Computed values

- Y$_2$Ni$_3$PtSi$_4$ (No. 115): r2SCAN energy above the convex hull 0.0 meV atom⁻¹, cohesion energy 5.61 eV atom⁻¹, N(E$_F$) 0.40 per eV per atom, band value of the electronic specific heat coefficient 9.4 mJ/(mol K²), calculated density 7.24 g/cc, formation energy E$_f$ calculated with spin–orbit coupling (SOC) -0.952 eV atom⁻¹
- FeAsS (P21/c), at 3 GPa: PBEsol lowest optical-branch frequency at the BZ center (negative for an imaginary mode) 144.4 cm^-1, linear CTE α$_{avg}$ (300 K) 6.498 10⁻⁶/K, Grüneisen γ(300 K) 1.367, heat capacity at constant pressure (300 K) 63.18 J/(mol K), entropy at 298.15 K 59.61 J/(mol K) [measured: FeAsS (P21/c) at ambient pressure: linear thermal expansion coefficient 10.3 10⁻⁶/K (300 to 673 K, in situ synchrotron X-ray diffraction), standard entropy 68.49 J/(mol K) (298.15 K, integrated low-temperature calorimetric heat capacity); FeAsS (arsenopyrite, P21/c) at ambient pressure: heat capacity 68.44 J/(mol K) (298 K)]
- Hf$_8$NiIr$_3$ (No. 21): r2SCAN energy above the convex hull 57 meV atom⁻¹, cohesion energy 7.05 eV atom⁻¹, N(E$_F$) 0.93 per eV per atom, band value of the electronic specific heat coefficient 26.4 mJ/(mol K²), calculated density 14.75 g/cc, formation energy E$_f$ calculated with spin–orbit coupling (SOC) -0.647 eV atom⁻¹
- FePt$_3$ (No. 194): r2SCAN energy above the convex hull 48 meV atom⁻¹, cohesion energy 5.68 eV atom⁻¹, N(E$_F$) 0.59 per eV per atom, band value of the electronic specific heat coefficient 5.60 mJ/(mol K²), calculated density 18.07 g/cc, formation energy E$_f$ calculated with spin–orbit coupling (SOC) -0.231 eV atom⁻¹ [measured: FePt3 (Pm-3m): formation enthalpy -82.78 kJ/mol (high-temperature direct synthesis calorimetry); FePt3 (isoferroplatinum, Pm-3m): density 18.41 g/cm³ (calculated from X-ray cell)]
- Ca$_2$La$_3$Rh$_2$ (No. 12): r2SCAN energy above the convex hull 30 meV atom⁻¹, cohesion energy 4.30 eV atom⁻¹, N(E$_F$) 0.63 per eV per atom, band value of the electronic specific heat coefficient 10.36 mJ/(mol K²), calculated density 5.47 g/cc
- Al3As2Sb (P3m1): PET-OMAD-S (machine-learned potential) entropy at 298.15 K 180.72 J/(mol K)
- Rh$_2$Al$_2$Si (No. 164): PBEsol+DMFT Sommerfeld coefficient 4.530 mJ/(mol K²)
- Ag$_3$VTe$_4$ (No. 215): PBEsol lowest optical-branch frequency at the BZ center (negative for an imaginary mode) 35.24 cm^-1, linear CTE α$_{avg}$ (300 K) 9.226 10⁻⁶/K, Grüneisen γ(300 K) 0.463, heat capacity at constant pressure (300 K) 192.72 J/(mol K), entropy at 298.15 K 349.28 J/(mol K), birefringence (n$_e$ − n$_o$) 0.000